First-principles data

Compound  Space group  System  Theory  Remark  Result  measured
fcc Ca  Fm-3m  -  PBEsol  -  lattice constant a 5.455 Å  a = 5.58 Å
zircon-type hafnium(IV) silicate  -  Ba substitutional on Hf, 1 in 8  HSE06  -  lattice constant a 6.665 Å; unit-cell edge length c 6.060 Å; average of the 8 shortest interatomic distances from the doping site 2.461 Å; change in cell volume per atom 3.981 %  -
2H-molybdenum(IV) selenide  P6₃/mmc  -  RPBE  it relaxed far from the starting structure  lattice constant a 3.349 Å; unit-cell edge length c 17.489 Å  a = 3.289, c = 12.96 Å (2H hexagonal, single crystal, single-crystal XRD)
palladium(II) selenate  C2/c  +1.2% uniaxial strain along [100]  PBEsol  -  lattice constant a 7.863 Å; unit-cell parameter b 6.330 Å; unit-cell edge length c 7.701 Å; calculated density 4.367 g/cm³; ⟨dNN⟩ 1.733 Å; smallest first-neighbour distance of oxygen 1.680 Å  PdSeO4 (C2/c): a = 8.171, b = 5.286, c = 8.115 Å (single crystal, single-crystal X-ray diffraction, on the paper's own axes)
L12 Pd3Sn  Pm-3m  -  BEEF-vdW  -  lattice constant a 4.073 Å  a = 3.968 Å (297 K, X-ray diffraction)
Sc2AsO  R-3m  Cl substituting for O, 14.3% Cl  r2SCAN  -  lattice constant a 3.574 Å; unit-cell edge length c 17.35 Å; average of the 6 shortest interatomic distances from the doping site 2.659 Å; change in cell volume per atom 3.713 %  -
TaIrSi  F-43m  -  r2SCAN  -  lattice constant a 5.917 Å  -
TeBr₃  Cm  at 0.5 GPa  HSE06+D3  -  lattice constant a 6.834 Å; unit-cell parameter b 11.82 Å; unit-cell edge length c 7.198 Å; calculated density 4.433 g/cm³; ⟨dNN⟩ 2.615 Å; smallest first-neighbour distance of bromine 2.537 Å  -
Mn₄HgO₅  I4/m  no spin  r2SCAN  -  lattice constant a 6.832 Å; unit-cell edge length c 4.129 Å; calculated density 8.622 g/cm³; ⟨dNN⟩ 1.975 Å  -
Sc₈Ta  I4/mmm  -  r2SCAN  -  lattice constant a 9.683 Å; unit-cell edge length c 4.571 Å  -
Cr₂Rh₃  I4/mmm  -  r2SCAN  -  lattice constant a 2.650 Å; unit-cell edge length c 18.27 Å  -
InGeGaTe₃  Fmm2  -  r2SCAN  doubtful: the k-mesh, or the interpolation on it, may be too coarse  lattice constant a 5.943 Å; unit-cell parameter b 5.970 Å  -
VWAl  P3m1  -  r2SCAN  -  lattice constant a 4.355 Å; unit-cell edge length c 2.683 Å; calculated density 9.866 g/cm³; ⟨dNN⟩ 2.638 Å; shortest interatomic distance 2.616 Å  -
Ca₅MnSe₆  C2/m  -  HSE06  -  lattice constant a 7.187 Å; unit-cell parameter b 12.46 Å; unit-cell edge length c 7.185 Å; calculated density 3.993 g/cm³; ⟨dNN⟩ 2.877 Å; interaxial angle β in the conventional cell 109.5 deg  -
Sc₃VRu₄  P4/mmm  Ta substitutional on Sc (14-fold site), 1 in 12  r2SCAN  -  lattice constant a 3.124 Å; unit-cell edge length c 12.69 Å; average of the 14 shortest interatomic distances from the doping site 2.893 Å; change in cell volume per atom -0.124 %  -
Ni3TeO6  R3  -  PBE  -  lattice constant a 5.145 Å; unit-cell edge length c 13.961 Å  a = 5.11, c = 13.74 Å (trigonal (rhombohedral lattice), corundum-related, 300 K, hexagonal setting, X-ray diffraction)
ordered K₀.₅Na₀.₅NbO₃  Pm  -  r2SCAN  -  lattice constant a 4.051 Å; unit-cell parameter b 3.941 Å; unit-cell edge length c 7.974 Å; calculated density 4.486 g/cm³; ⟨dNN⟩ 2.038 Å; interaxial angle β in the conventional cell 90.41 deg  K0.5Na0.5NbO3 (alloy, Amm2): density 4.46 g/cm³ (ceramic, hot pressed, 98.9% dense)
Sc₂TiNbGe₂  P4̄m2  +1.5% biaxial strain in the (001) plane  r2SCAN  -  lattice constant a 3.971 Å; unit-cell edge length c 7.292 Å; calculated density 5.428 g/cm³; ⟨dNN⟩ 2.798 Å; smallest first-neighbour distance of scandium 2.857 Å; longest center-to-vertex distance in the Sc coordination polyhedron 2.867 Å  -
BaSrSi  Pnma  Y substitutional on Ba, 1 in 8  r2SCAN  -  lattice constant a 8.338 Å; unit-cell parameter b 5.180 Å; unit-cell edge length c 9.786 Å; mean distance between the dopant and the closest atom 2.966 Å; change in cell volume per atom -2.611 %  -
Nb3B2  P4/mbm  Sn substituting for Nb (6-fold site), 1 in 18  r2SCAN  -  lattice constant a 6.226 Å; unit-cell edge length c 3.313 Å; average of the 6 shortest interatomic distances from the doping site 2.588 Å; change in cell volume per atom 1.216 %  -
Mn₂CoGe  P4/mmm  +1.5% biaxial strain in the (001) plane  PBEsol  -  lattice constant a 3.629 Å; unit-cell edge length c 3.562 Å; calculated density 8.544 g/cm³; ⟨dNN⟩ 2.543 Å; smallest first-neighbour distance of cobalt 2.543 Å; longest center-to-vertex distance in the Co coordination polyhedron 2.566 Å  -
BiAlF₆  R3̄  -  r2SCAN  -  lattice constant a 5.199 Å; unit-cell edge length c 14.19 Å  -
RaCrS2  P4/nmm  Se substituting for S (6-fold site), 1 in 16  PBEsol  -  lattice constant a 4.605 Å; unit-cell edge length c 9.130 Å; mean distance between the dopant and the closest atom 2.487 Å; change in cell volume per atom 0.728 %  -
CsZnP  P-6m2  -0.8% uniaxial strain along [1-100]  HSE06  -  lattice constant a 4.106 Å; unit-cell edge length c 5.829 Å; calculated density 4.450 g/cm³; ⟨dNN⟩ 2.830 Å; smallest first-neighbour distance of cesium 3.751 Å; longest center-to-vertex distance in the Cs coordination polyhedron 4.138 Å  -